## Ruddlesden-Popper Ba2ZrO4 in I4/mmm
PBEsol results
volume per atom: 16.6 Å^3/atom
observed: volume = 17.16 Å³/atom (diffraction)